Simulation summary

Within r²SCAN+rVV10, MgZrAs2Se6 (#26) is found to have an atomic volume of 26 Å3/atom.
Within PET-MAD-S 1.6 (machine-learned potential), Cs2TeI3Cl3 (#42) is found to have an atomic volume of 40 Å3/atom.
Ti2Nb (#139) was studied in DFT (r2SCAN), where its atomic volume equals 18 Å3/atom.
Y2Pd5Au (Pbam) was studied in DFT (r2SCAN), where its atomic volume equals 17 Å3/atom.
Ti3Zn2Al (#123) was studied in r²SCAN+SOC, where its atomic volume equals 15 Å3/atom.
Mn3Pt (#221) was studied in DFT (LDA) (remark: not the ground state; doubtful), where its atomic volume equals 11 Å3/atom.
La3YSi4O13 (#2) was studied in DFT (r2SCAN), where its atomic volume equals 14 Å3/atom.
Within r²SCAN+U+rVV10, PuTiI4 (#12) is found to have an atomic volume of 38 Å3/atom.
Y2Fe6Ge3 (P-62m) was studied in DFT (r2SCAN), where its atomic volume equals 16 Å3/atom.
Within DFT-PBE, L21 Co2FeGa is found to have an atomic volume of 12 Å3/atom. When it is measured, the volume is 11.80 Å³/atom (diffraction).
NbTe2 (#187) was studied in r²SCAN+D3(BJ), where its atomic volume equals 27 Å3/atom. Experimentally, NbTe2 (C2/m) has a volume of 26.20 Å³/atom (diffraction).
Sr2YTaO6 (P21/c) (at 8 GPa) was studied in DFT (r2SCAN), where its atomic volume equals 13 Å3/atom. Experiment gives Sr2YTaO6 (P21/c) at ambient pressure a volume of 14.04 Å³/atom (293 K, diffraction).
Within OFR2, NaCl-type GaTe is found to have an atomic volume of 24 Å3/atom. When GaTe (C2/m) is measured, the volume is 29.94 Å³/atom (diffraction).
LaLuAl2O6 (Imm2) was studied in DFT-PBEsol, where its atomic volume equals 10 Å3/atom.
Within r²SCAN+rVV10, Li2PbThBr8 (#2) is found to have an atomic volume of 32 Å3/atom.
Cs2NaVF6 (#12) was studied in r²SCAN+U, where its atomic volume equals 17 Å3/atom.
Sc2HfFe9 (#166) was studied in DFT (r2SCAN), where its atomic volume equals 14 Å3/atom.
hexagonal close-packed Tc was studied in PBE0, where its atomic volume equals 14 Å3/atom. In experiments on it, the volume is 14.30 Å³/atom (diffraction).
Na4Pm3TbS8 (#166) was studied in DFT (r2SCAN), where its atomic volume equals 24 Å3/atom.
Within DFT-PBEsol, NbCu6Al5 (Cmmm) (remark: doubtful: it relaxed to a cell whose proportions differ from the given one's by over 8%) is found to have an atomic volume of 13 Å3/atom.
Within r²SCAN+rVV10, TiMnTe4 (P-3m1) is found to have an atomic volume of 27 Å3/atom.
Ti2NbV2B6 (#65) was studied in DFT (r2SCAN), where its atomic volume equals 10 Å3/atom.
CdMn2UO6 (#1) was studied in r²SCAN+U+rVV10, where its atomic volume equals 13 Å3/atom.
Within PET-OMAD-S (machine-learned potential), PdMgF6 (#148) is found to have an atomic volume of 12 Å3/atom. As measured, PdMgF6 (R-3) has a volume of 12.06 Å³/atom (diffraction).